First-principles data

compound & space group & case & method & result & expt. \\
\hline
vanadyl phosphate & P4$_2$/mbc & - & r²SCAN & lattice parameter a 9.093 Å; length of lattice vector c 8.649 Å; ρ$_{calc}$ 3.008 g cm⁻³; average nearest-neighbor distance ⟨d$_{NN}$⟩ 1.539 Å; minimum first-shell distance around V 1.561 Å; maximum first-shell bond length around vanadium 1.561 Å & a = 9.055, c = 8.608 Å (powder X-ray diffraction) \\
Cu2ZnSiS4 & Pmn21 & Fe substituting for Cu, 1 in 8 & r²SCAN & lattice parameter a 7.314 Å; lattice parameter b 6.425 Å; length of lattice vector c 6.119 Å; average distance from the impurity site to the 4 nearest atoms 2.304 Å; ΔV$_{atom}$/V$_{atom}$ 0.333 % & - \\
Mg$_5$CdZn$_4$Sn$_2$ & I4/mmm & +1.6% (001) biaxial strain & r²SCAN & lattice parameter a 4.496 Å; length of lattice vector c 23.54 Å; ρ$_{calc}$ 5.114 g cm⁻³; average nearest-neighbor distance ⟨d$_{NN}$⟩ 2.903 Å; minimum first-shell distance around Mg 2.836 Å; maximum first-shell bond length around magnesium 3.255 Å & - \\
ottemannite tin sesquisulfide & - & - & revPBE+D3 & lattice parameter a 8.589 Å; lattice parameter b 3.774 Å; length of lattice vector c 13.704 Å & a = 8.878, b = 3.751, c = 14.02 Å (diffraction, on the paper's own axes) \\
Rb2LiAsO4 & P21 & Sr substituting for Rb (7-fold site), 1 in 8 & HSE06 & lattice parameter a 5.783 Å; lattice parameter b 7.822 Å; length of lattice vector c 6.550 Å; average distance from the impurity site to the 7 nearest atoms 2.678 Å; ΔV$_{atom}$/V$_{atom}$ -2.498 % & - \\
LaPS & Pnma & - & r²SCAN & lattice parameter a 5.740 Å; lattice parameter b 5.632 Å; length of lattice vector c 17.35 Å & - \\
PtPdNi6 & P4/mmm & Mn substituting for Pd, 1 in 4 & r²SCAN & lattice parameter a 3.615 Å; length of lattice vector c 7.216 Å; average distance from the impurity site to the 12 nearest atoms 2.530 Å; ΔV$_{atom}$/V$_{atom}$ -0.252 % & - \\
Ga$_3$Al$_4$As$_2$Sb$_5$ & P1 & Ge incorporated on the Al sublattice (Ge$_{\mathrm{Al}}$) (site 3 of 4), 1 of 8 replaced & r²SCAN & lattice parameter a 4.288 Å; lattice parameter b 7.396 Å; length of lattice vector c 12.75 Å; average distance from the impurity site to the 4 nearest atoms 2.655 Å; ΔV$_{atom}$/V$_{atom}$ 0.759 % & - \\
molybdenum borocarbide & Cmcm & - & optB86b-vdW & lattice parameter a 3.095 Å; lattice parameter b 17.454 Å; length of lattice vector c 3.064 Å & - \\
BaCa$_2$NP & P4/mmm & pressure: 1.5 GPa & r²SCAN & lattice parameter a 4.769 Å; ρ$_{calc}$ 3.626 g cm⁻³; average nearest-neighbor distance ⟨d$_{NN}$⟩ 2.634 Å; minimum first-shell distance around Ca 2.384 Å; maximum first-shell bond length around calcium 2.384 Å; ΔV/V$_0$ -2.501 % & - \\
Ba$_3$Sc$_2$HfO$_9$ & P-3m1 & - & r²SCAN & lattice parameter a 5.910 Å; length of lattice vector c 7.252 Å & - \\
CaMg2La & Immm & - & PBEsol & lattice parameter a 5.550 Å; lattice parameter b 5.552 Å; length of lattice vector c 7.815 Å; ρ$_{calc}$ 3.139 g cm⁻³; average nearest-neighbor distance ⟨d$_{NN}$⟩ 3.391 Å; avg. distance from Mg to its 8 NNs 3.394 Å & - \\
AgSbTe & C2/m & - & r²SCAN & lattice parameter a 8.034 Å; lattice parameter b 4.599 Å; length of lattice vector c 9.426 Å; ρ$_{calc}$ 6.813 g cm⁻³; average nearest-neighbor distance ⟨d$_{NN}$⟩ 2.801 Å; angle between the a and c axes of the conventional cell 90.56 degrees & - \\
FeCo$_8$Ni & Pm & Zn incorporated on the Fe sublattice (Zn$_{\mathrm{Fe}}$), 1 of 4 replaced & PBEsol & lattice parameter a 2.459 Å; lattice parameter b 3.987 Å; length of lattice vector c 10.76 Å; average distance from the impurity site to the 12 nearest atoms 2.483 Å; ΔV$_{atom}$/V$_{atom}$ 0.414 % & - \\
ordered In$_{0.75}$Al$_{0.25}$As & Amm2 & Pb incorporated on the In sublattice (Pb$_{\mathrm{In}}$) (site 1 of 2), 1 of 12 replaced & r²SCAN & lattice parameter a 4.261 Å; lattice parameter b 8.510 Å; length of lattice vector c 12.07 Å; average distance from the impurity site to the 4 nearest atoms 2.784 Å; ΔV$_{atom}$/V$_{atom}$ 1.470 % & - \\
α′-CoFe & - & Si incorporated on the Co sublattice (Si$_{\mathrm{Co}}$), 1 of 16 replaced & r²SCAN & lattice parameter a 2.839 Å; average distance from the impurity site to the 8 nearest atoms 2.489 Å; ΔV$_{atom}$/V$_{atom}$ 0.075 % & - \\